compound  symmetry  system  theory  remark  volume per atom [Å3/atom]  experiment
Hg₃As₂  Ia3̄, no. 206  no spin  r²SCAN+rVV10  -  26.4  -
Sr₂ZnO₂Br₂  C2/m, no. 12  -  DFT-PBEsol  -  21.3  -
Ba₂BeUS₅  Cmc2₁, no. 36  -  r²SCAN+rVV10  -  25.4  -
K₂Li₂USe₄  C2/m, no. 12  -  r²SCAN+rVV10  -  25.9  -
ScNbC  Pmmn, no. 59  -  DFT-r2SCAN  -  15.7  -
Sr₂PtAs₂  C2/m, no. 12  -  r²SCAN+rVV10  -  25.5  -
NaF  P63/mmc  -  DFT-r2SCAN  -  14.6  NaF (Fm-3m): volume = 12.49 Å³/atom (341 K, diffraction)
ZrPdZnIn  Imm2, no. 44  -  DFT-HSE06  -  17.8  -
AgPd  P4/mmm  3 + 3 superlattice  r²SCAN+rVV10  -  15.7  -
IrO₃  Cmcm, no. 63  -  r²SCAN+rVV10  -  11.8  -
NbPd₆Au₂  P4₂/mnm, no. 136  -  DFT-r2SCAN  -  15.6  -
Pb₅Bi₂O₂  P4/mmm, no. 123  -  SevenNet-0 (machine-learned potential)  doubtful: it relaxed to a cell whose proportions differ from the given one's by over 8%  28.9  -
C₁₀H₆Br₂N₂O₄  P1̄, no. 2  -  rVV10  -  12.2  -
Ag₃AsO₄  R3c, no. 161  +0.5% uniaxial strain along [11-20]  MACE-MPA-0 (machine-learned potential)  -  15.5  unstrained Ag3AsO4 (P-43n): volume = 14.31 Å³/atom (diffraction)
HfWO₄  P2₁/c, no. 14  -  DFT-r2SCAN  -  11.3  -
LaMnOSe₂  C2/m, no. 12  -  DFT-r2SCAN  -  19.6  -
CsCl-type TiAl  -  -  DFT-PBEsol  -  15.7  -
Sc₂Cd₂C  R3̄m, no. 166  -  DFT-r2SCAN  -  19.0  -
Pt₈In₂As  P4/mmm, no. 123  -  DFT-r2SCAN  -  16.3  -
ordered LiMg₀.₅Zn₀.₅  Fm3̄m, no. 225  -  PET-OMAD-S (machine-learned potential)  -  16.4  -
LaNiInRuO₆  C2, no. 5  -  r²SCAN+U  -  14.0  -
Ni₂InAuSn₂  P4̄m2, no. 115  -  HISS  -  18.5  -
Sr₂CuAg₄Al₅  Amm2, no. 38  -  DFT-r2SCAN  -  20.5  -
Hf₃NbCN₃  Immm, no. 71  -  DFT-r2SCAN  -  11.6  -